DFT results

Task: estimate the r²SCAN result for F9KRb3Zn2 (P-3m1).
Answer: calculated band-gap energy 0.00 eV

Task: estimate the HSE06 result for AlInSe4Zn (I-4).
Answer: calculated band-gap energy 2.47 eV

Q: What does SCAN+rVV10 give for Cl2Cs2I2Mg (I4/mmm) (-2.25% strain applied along the [100] axis)?
A: The calculated band-gap energy is 4.02 eV.

Task: estimate the HSE06 result for orthorhombic LaScO3 (Pnma).
Answer: calculated band-gap energy 5.85 eV
In the lab, it shows a band gap of 6.0 eV (onset of optical conductivity).